First-principles data

cubic Laves phase Pt2Nd
functional: HSE06
energy of formation: -1.17 eV/atom
expt.: formation enthalpy = -293.8 kJ/mol, or -1.015 eV/atom (powder, direct synthesis calorimetry)

hexagonal YCsSeS (P6_3mc)
functional: r2SCAN+rVV10
field gradient Vzz (Cs): -16.8 ×10²¹ V/m²
field gradient's asymmetry (Cs): 0.00
quadrupole coupling size (Cs): 1.39 MHz
highest NQR line (Cs): 0.299 MHz
field gradient Vzz (Y): 1.99 ×10²¹ V/m²
field gradient's asymmetry (Y): 0.00

trigonal ordered Zr0.75Ti0.25Sb0.5As0.5 (P3m1)
functional: r2SCAN
remark: metallic, and in good metals electrons carry most of the heat
bulk over shear modulus: 1.77
longitudinal sound speed: 5.35 km/s
transverse sound speed: 3.04 km/s
mean sound speed: 3.38 km/s
Debye temperature: 361 K
minimum lattice thermal conductivity: 0.82 W/(m K)

cubic RhMnTiHf (F-43m)
functional: r2SCAN
mean Bader charge (Hf): 1.42 e
mean Bader charge (Ti): 1.36 e
mean Bader charge (Mn): -0.81 e
mean Bader charge (Rh): -1.97 e